Simulation summary

| crystal | space group | system | method | result | experimental value |
|---|---|---|---|---|---|
| ordered Mg0.5Cd0.5S | P3m1 | - | DFT-PBEsol | Hill-averaged shear modulus G_H 17.26 GPa; Young's modulus E in the Hill approximation 47.24 GPa; elastic stiffness c11 84.76 GPa; elastic stiffness c12 51.36 GPa; elastic stiffness c13 44.56 GPa | - |
| NaCl-type LiI | - | - | DFT-PBEsol | Hill-averaged shear modulus G_H 15.00 GPa; Young's modulus E in the Hill approximation 36.85 GPa; elastic stiffness c11 42.52 GPa; elastic stiffness c12 12.69 GPa; elastic stiffness c44 15.05 GPa | shear modulus = 10.89 GPa (NaCl structure, polycrystal, 298 K, Voigt-Reuss-Hill average of single-crystal constants, from single-crystal elastic constants), Young's modulus = 27.45 GPa (NaCl structure, polycrystal, 298 K, Voigt-Reuss-Hill average of single-crystal constants, from single-crystal elastic constants), C11 = 28.5 GPa (single crystal, 298 K), C12 = 14 GPa (rock salt, single crystal), C44 = 14.15 GPa (295 K, adiabatic constant) |
| ordered In0.5Ga0.25Al0.25As0.25P0.75 | Cm | - | GFN1-xTB (tight binding) | Hill-averaged shear modulus G_H 28.77 GPa; Young's modulus E in the Hill approximation 75.63 GPa; ν_VRH 0.315; Vickers hardness H_V from an empirical formula 4.344 GPa; polycrystalline P-wave velocity 4.960 km/s; v_t (polycrystal) 2.580 km/s | - |
| rock-salt LiCl | Fm-3m | - | DFT-PBEsol | Hill-averaged shear modulus G_H 23.99 GPa; Young's modulus E in the Hill approximation 58.70 GPa; elastic stiffness c11 64.36 GPa; elastic stiffness c12 20.88 GPa; elastic stiffness c44 25.62 GPa | shear modulus = 19.23 GPa (rock salt, 295 K, Hill average of single-crystal constants, ultrasonic pulse), Young's modulus = 47.97 GPa (NaCl structure, polycrystal, 298 K, Voigt-Reuss-Hill average of single-crystal constants, from single-crystal elastic constants), C11 = 49.4 GPa (single crystal, 300 K), C12 = 22.8 GPa (NaCl structure, single crystal, 298 K, adiabatic, ultrasonic), C44 = 25 GPa (cubic, 298 K) |
| CoAgAl2 | P4/mmm | - | PET-OMat-S (machine-learned potential) | Hill-averaged shear modulus G_H 49.68 GPa; Young's modulus E in the Hill approximation 130.5 GPa; elastic stiffness c11 187.8 GPa; elastic stiffness c12 91.35 GPa; elastic stiffness c13 97.29 GPa; elastic stiffness c33 124.3 GPa | - |
| Ir2CuAl | P3m1 | - | PET-OMat-S (machine-learned potential) | Hill-averaged shear modulus G_H 99.87 GPa; Young's modulus E in the Hill approximation 258.2 GPa; elastic stiffness c11 374.0 GPa; elastic stiffness c12 138.4 GPa; elastic stiffness c13 117.5 GPa; elastic stiffness c33 372.4 GPa | - |
| Sr2TiPbO6 | Fm-3m | - | SevenNet-l3i5 (machine-learned potential) | Hill-averaged shear modulus G_H 63.69 GPa; Young's modulus E in the Hill approximation 166.3 GPa; elastic stiffness c11 244.9 GPa; elastic stiffness c12 91.75 GPa; elastic stiffness c44 56.29 GPa; ν_VRH 0.306 | - |
| hawleyite (CdS) | - | - | DFT-PBEsol | Hill-averaged shear modulus G_H 17.35 GPa; Young's modulus E in the Hill approximation 47.59 GPa; elastic stiffness c11 74.38 GPa; elastic stiffness c12 55.58 GPa; elastic stiffness c44 26.11 GPa; highest phonon frequency at q = 0 for the cell used in the calculation 285.6 cm⁻¹ | CdS (P63mc): shear modulus = 15 GPa, Young's modulus = 42 GPa |
| Ga4PAsSb2 | I-42m | - | PET-OMat-S+D3(BJ) (machine-learned potential) | Hill-averaged shear modulus G_H 35.82 GPa; Young's modulus E in the Hill approximation 89.54 GPa; elastic stiffness c11 93.19 GPa; elastic stiffness c12 45.49 GPa; elastic stiffness c13 42.00 GPa; elastic stiffness c33 91.55 GPa | - |
| SmTiO2S | P4/mmm | - | MACE-MPA-0 (machine-learned potential) | Hill-averaged shear modulus G_H 51.70 GPa; Young's modulus E in the Hill approximation 138.9 GPa; elastic stiffness c11 283.1 GPa; elastic stiffness c12 158.9 GPa; elastic stiffness c13 74.34 GPa; elastic stiffness c33 199.8 GPa | - |
| rock-salt RbF | Fm-3m | - | DFT-PBEsol | Hill-averaged shear modulus G_H 14.44 GPa; Young's modulus E in the Hill approximation 37.13 GPa; elastic stiffness c11 59.55 GPa; elastic stiffness c12 13.56 GPa; elastic stiffness c44 10.48 GPa | shear modulus = 12.7 GPa, Young's modulus = 33.35 GPa (NaCl structure, polycrystal, 298 K, Voigt-Reuss-Hill average of single-crystal constants, from single-crystal elastic constants), C11 = 55.25 GPa (300 K), C12 = 12.55 GPa (NaCl structure, single crystal, adiabatic, extrapolated to 0 K), C44 = 9.25 GPa (NaCl structure, single crystal, 298 K, adiabatic, ultrasonic) |
| B2 CuPd | - | - | PET-OMat-S (machine-learned potential) | Hill-averaged shear modulus G_H 44.30 GPa; Young's modulus E in the Hill approximation 121.0 GPa; elastic stiffness c11 168.8 GPa; elastic stiffness c12 141.5 GPa; elastic stiffness c44 92.00 GPa; ν_VRH 0.366 | - |
| TaNb2CN2 | P-6m2 | - | SevenNet-l3i5 (machine-learned potential) | Hill-averaged shear modulus G_H 151.8 GPa; Young's modulus E in the Hill approximation 394.3 GPa; elastic stiffness c11 503.0 GPa; elastic stiffness c12 217.3 GPa; elastic stiffness c13 208.9 GPa; elastic stiffness c33 682.8 GPa | - |
| In4GaP3Sb2 | R3m | - | DFT-PBEsol | Hill-averaged shear modulus G_H 24.20 GPa; Young's modulus E in the Hill approximation 63.25 GPa; elastic stiffness c11 86.30 GPa; elastic stiffness c12 39.54 GPa; elastic stiffness c13 33.20 GPa; elastic stiffness c33 107.3 GPa | - |
| rutile MgF2 | P4_2/mnm | - | DFT-PBEsol | Hill-averaged shear modulus G_H 51.74 GPa; Young's modulus E in the Hill approximation 132.7 GPa; elastic stiffness c11 136.9 GPa; elastic stiffness c12 92.01 GPa; elastic stiffness c13 64.34 GPa; elastic stiffness c33 201.0 GPa | shear modulus = 53.9 GPa, Young's modulus = 142 GPa (polycrystal, 293 K, hot pressed), C11 = 138 GPa (single crystal), C12 = 90 GPa (298 K, ultrasonic pulse superposition), C13 = 62 GPa (single crystal), C33 = 201 GPa (single crystal) |
| B2NP | Amm2 | - | DFT (LDA) | Hill-averaged shear modulus G_H 79.07 GPa; Young's modulus E in the Hill approximation 205.4 GPa; ν_VRH 0.299; polycrystalline P-wave velocity 10.15 km/s; v_t (polycrystal) 5.434 km/s; Debye characteristic temperature from elastic data 829.8 K | - |
| AlNi | R-3m | - | PET-OMAD-S (machine-learned potential) | Hill-averaged shear modulus G_H 60.81 GPa; Young's modulus E in the Hill approximation 158.9 GPa; elastic stiffness c11 218.2 GPa; elastic stiffness c12 95.49 GPa; elastic stiffness c13 70.97 GPa; elastic stiffness c33 335.0 GPa | AlNi (B2, Pm-3m): shear modulus = 71.5 GPa (298 K), Young's modulus = 188 GPa (polycrystal, 298 K, stoichiometric) |
| Al3BN2P2 | P-4m2 | - | MACE-MPA-0+D3(BJ) (machine-learned potential) | Hill-averaged shear modulus G_H 71.70 GPa; Young's modulus E in the Hill approximation 182.5 GPa; elastic stiffness c11 228.3 GPa; elastic stiffness c12 58.54 GPa; elastic stiffness c13 107.4 GPa; elastic stiffness c33 203.6 GPa | - |
| B1 KI | - | at 2 gigapascals | PET-OMAD-S (machine-learned potential) | Hill-averaged shear modulus G_H 6.89 GPa; Young's modulus E in the Hill approximation 18.66 GPa; elastic stiffness c11 52.68 GPa; elastic stiffness c12 5.64 GPa; elastic stiffness c44 2.01 GPa; ν_VRH 0.354 | KI (Fm-3m) at ambient pressure: shear modulus = 5.9 GPa (298 K, Hill average of single-crystal elastic constants, ultrasonic), Young's modulus = 14 GPa, C44 = 3.7 GPa (295 K), Poisson's ratio = 0.29 (polycrystal, 298 K); KI (NaCl type, Fm-3m) at ambient pressure: C11 = 27 GPa (single crystal); KI (cubic, Fm-3m) at ambient pressure: C12 = 4.5 GPa (single crystal, 300 K) |
| L10 PtZn | - | - | PET-OMAD-S (machine-learned potential) | Hill-averaged shear modulus G_H 67.16 GPa; Young's modulus E in the Hill approximation 179.9 GPa; elastic stiffness c11 301.7 GPa; elastic stiffness c12 113.5 GPa; elastic stiffness c13 155.9 GPa; elastic stiffness c33 230.6 GPa | - |
| ordered Cd0.5Hg0.5Te | P3m1 | - | DFT (r2SCAN) | Hill-averaged shear modulus G_H 13.72 GPa; Young's modulus E in the Hill approximation 36.95 GPa; elastic stiffness c11 59.87 GPa; elastic stiffness c12 33.73 GPa; elastic stiffness c13 26.02 GPa | - |
| BeZnSe2 | R3m | under biaxial strain of +0.5% in the (0001) plane | DFT-PBEsol | Hill-averaged shear modulus G_H 37.02 GPa; Young's modulus E in the Hill approximation 94.26 GPa; elastic stiffness c11 120.8 GPa; elastic stiffness c12 42.97 GPa; elastic stiffness c13 38.39 GPa | - |
| rhombohedral Bi | R-3m | - | PET-OMAD-S (machine-learned potential) | Hill-averaged shear modulus G_H 14.36 GPa; Young's modulus E in the Hill approximation 37.79 GPa; elastic stiffness c11 61.83 GPa; elastic stiffness c12 24.42 GPa; elastic stiffness c13 25.77 GPa; elastic stiffness c33 39.58 GPa | shear modulus = 12.4 GPa (rhombohedral), Young's modulus = 31.6 GPa (298 K), C11 = 63.4 GPa (at 290 K, by ultrasonic pulse echo overlap, on a single crystal), C12 = 24.9 GPa (trigonal, single crystal, 298 K, adiabatic), C13 = 25.4 GPa (4.2 K, ultrasonic pulse echo), C33 = 38.2 GPa (single crystal, 295 K) |
| Ca3PbTe4 | Pm-3m | - | PET-OMAD-S (machine-learned potential) | Hill-averaged shear modulus G_H 23.17 GPa; Young's modulus E in the Hill approximation 58.24 GPa; highest phonon frequency at q = 0 for the cell used in the calculation 160.5 cm⁻¹; ΔH_mix relative to CaTe (Fm-3m) and PbTe (Fm-3m) 8.587 meV per atom; ν_VRH 0.257; polycrystalline P-wave velocity 3.601 km/s | - |